First-principles data

AM05 predicts that PbAlO(BO3) (space group Pnma) has a V/N of 11.8 Å³/atom. Experiment gives it a volume of 11.33 Å³/atom (diffraction).

HSE06+SOC gives Ge/GaAs1−xPx (x = 0.1875) on a (110) GaP0.5625Sb0.4375 substrate an E_v(Ge) - E_v(GaAs0.8125P0.1875) of 0.635 eV, a calculated band gap of Ge of 0.452 eV and a calculated band gap of GaAs0.8125P0.1875 of 1.153 eV.

r2SCAN with HSE06 band edges gives the zinc self-interstitial in ZnGeO3 ilmenite (in the growth environment that most promotes this defect) (remark: further charges may be stable) a formation energy E_f of the defect with charge +2 for a Fermi level at the top of the valence band of -3.87 eV and a formation energy E_f of the defect with charge 0 for a Fermi level at the top of the valence band of 4.88 eV.

r2SCAN shifted to the HSE06 gap gives NpPb2SrO8 (space group #65) a calculated onset–gap separation (E_onset − E_gap) of 0.43 eV, a direct optical absorption onset E_onset at 10 μm⁻¹ of 3.66 eV, an α at 589 nm (direct transitions only) of 0.00 per μm and a limiting efficiency of a 0.5-micrometre-thick solar cell based on the direct absorption spectrum of 9.2 %.

DFT (PBEsol) predicts that Ga3Fe5 (space group #65) has an average current spin polarisation with electron–phonon scattering alone of 76 %, a largest phonon-limited transport spin polarisation along any direction of 80 %, a magnitude of the average transport spin polarization (electron–phonon scattering only) of 76 % and a ρ_ph(300 K) along the most conductive axis of 22.50 μΩ-cm.

HISS gives Cu2Al3 (space group #139) (P = 4 GPa) a calculated electronic band gap of 0.00 eV.

r2SCAN+rVV10 with HSE06 band edges predicts that Cm AlGa3N4(010) [wurtzite (11-20)] on Pna21 MgGeN2(010) has an E_v(AlGa3N4) - E_v(MgGeN2) of 0.47 eV and an E_c(AlGa3N4) - E_c(MgGeN2) of 0.04 eV.

DFT (PBEsol) gives ordered Sn0.75Ge0.25O2 (space group #47) a V/N of 11.5 Å³/atom.

r2SCAN meta-GGA predicts that BiSn3Nb12 (space group #47) has a color coordinate L* of 79, an a* value of 1, a CIE b* of 1 and a CIE 1976 a,b chroma of 1.

HSE06 hybrid DFT predicts that I on Se's site in InSbSe (space group Cm) (site 2a at 0.89 0 0.22) (remark: further charges may be stable) has a (−/+) transition level above the valence band of 1.38 eV and a (−/+) transition level below the conduction band of 0.13 eV.

r2SCAN+rVV10 predicts that C9H7FO2S (space group #2) has an EFG tensor eigenvalue V_zz for S of -0.95 ×10²¹ V/m², an EFG asymmetry (S) of 0.61, a magnitude of e²qQ/h at the S site of 1.59 MHz, a highest-frequency S NQR line of 0.843 MHz, an EFG tensor eigenvalue V_zz for F of 27.1 ×10²¹ V/m² and an EFG asymmetry (F) of 0.20.

r2SCAN meta-GGA gives YbZr2F11 (space group Ibam) a mean atoms-in-molecules (AIM) basin volume for Yb of 11.7 Å3, a mean atoms-in-molecules (AIM) basin volume for Zr of 9.7 Å3 and a mean atoms-in-molecules (AIM) basin volume for F of 14.4 Å3.

r2SCAN meta-GGA gives HfZrNiP (space group P21/m) a V/N of 16.4 Å³/atom.

r2SCAN meta-GGA gives NiPt2La (space group #123) a V/N of 17.7 Å³/atom.

r2SCAN with HSE06 band edges gives a substitutional cadmium dopant in diamond cubic Si (remark: further charges may be stable) a (2−/−) double acceptor level above the valence band of 1.14 eV and a (2−/−) double acceptor level below the conduction band of 0.01 eV. When Si (Fd-3m) is measured, the defect level above the valence band is 0.55 eV (for Cd, double acceptor, singly charged level) and the defect level below the conduction band is 0.45 eV (for Cd, double acceptor, doubly charged level).

r2SCAN+rVV10 shifted to the HSE06 gap gives C18H13Cl2NO3 (space group P-1) a refractive index extrapolated to infinite wavelength of 1.84, a high-frequency dielectric constant ε_∞ of 3.37, a refractive index at 589 nm of 1.91, a static electronic birefringence of 0.404, a birefringence at 589 nm of 0.496 and a constringence of 14.

r2SCAN meta-GGA predicts that Ta2Sr4O9 (space group #176) has a strongest infrared line wavenumber of 651 cm-1, a maximum IR mode intensity of 3681 km/mol, a summed IR intensity ΣI_IR of 11179 km/mol and a highest polar LO phonon frequency of 802 cm-1.

r2SCAN+U+rVV10 predicts that Cu6Al7GeO16H (space group #6) has an energy barrier for interlayer sliding of 2.32 meV/Å² and an interlayer sliding barrier (at the harder gap if there are two) of 2.32 meV/Å².

DD-RSH-CAM gives the oxygen vacancy in Sr3B6O11F2 (space group #4) (on the 2a site, fractional coordinates 0.31, 0.02, 0.69) (remark: further charges may be stable) a (0/2+) transition level above the valence band of 5.58 eV and a (0/2+) transition level below the conduction band of 4.25 eV.

r2SCAN+rVV10 gives PdNi2Cs2S4 (space group #69) a mean atoms-in-molecules (AIM) basin volume for Cs of 34.6 Å3, a mean atoms-in-molecules (AIM) basin volume for Ni of 13.4 Å3, a mean atoms-in-molecules (AIM) basin volume for Pd of 19.1 Å3 and a mean atoms-in-molecules (AIM) basin volume for S of 25.7 Å3.

r2SCAN-L gives ordered NbTiMo0.5W0.5Co (space group #99) ((1+1) SL) (remark: doubtful: it includes the strain energy of another functional's geometry) a formation energy of -0.11 eV atom⁻¹.

r2SCAN and r2SCAN+rVV10 predicts that In3AsTeSe2 (space group Cm) has a static ε_r of 13.0.

HSE06 hybrid DFT predicts that BaNiSn2Ge (space group I4mm) (on the lattice of SrNiSn2Ge) has a density of states N(E) averaged over approximately E_F ± 0.2 eV of 0.288 states/eV per atom.

HSE06 hybrid DFT gives Sn3PbSe4 (space group #65) a calculated energy gap including spin-orbit interaction of 0.00 eV.